Computed values

Q: What does GGA-PBE give for SnGe2O6 (C2/c) (remark: doubtful: it includes the strain energy of another functional's geometry)?
A: The formation energy is -1.55 eV/atom.

Task: estimate the r²SCAN result for LuBeF5 (C2/c).
Answer: magnetic moment 0.00 μB/atom

Q: What does r2SCAN0 give for KMgP3O9 (P-6c2)?
A: The formation energy is -2.61 eV/atom.

Q: What does PET-MAD-S 1.6 (machine-learned potential) give for AlB2-type TaB2 (P6/mmm)?
A: The volume is 9.1 Å³/atom.
When it is measured, the volume is 8.93 Å³/atom (diffraction).

Task: estimate the HSE result for LiSiB (F-43m).
Answer: computed least direct gap 3.16 eV, density 2.47 g/cm³ and energy above competing phases 40 meV/atom

Task: estimate the r²SCAN result for fcc Al (+0.75% biaxial strain in the (001) plane).
Answer: resistivity times mean free path, ρλ (in the basal plane) 5.222 10⁻¹⁶ Ω m² and resistivity times mean free path, ρλ (along c) 5.476 10⁻¹⁶ Ω m²

Task: estimate the r²SCAN result for Sc4Ni4Si7 (I4/mmm).
Answer: formation energy -0.75 eV/atom

Q: What does r2SCAN with spin-orbit coupling give for Bi2Sb2Te2S (R-3m)?
A: The inversion energy by r2SCAN (negative if inverted) is -1.20 eV.

Q: What does r²SCAN give for ZrMoSi2 (R-3m)?
A: The lowest optical phonon at the zone centre (negative if imaginary) is 137.5 cm⁻¹.

Task: estimate the GGA-PBEsol result for NaCl-type CaTe.
Answer: volume 31.2 Å³/atom
Experiment gives it a volume of 31.93 Å³/atom (diffraction).

Q: What does r²SCAN give for MgS (F-43m)?
A: The formation energy is -1.65 eV/atom.
Experimentally, MgS (Fm-3m) has a formation enthalpy of -346 kJ/mol (298.15 K).

Q: What does r²SCAN give for HfTaC2 (P4/mmm) (1 + 1 superlattice)?
A: The formation energy is -0.96 eV/atom.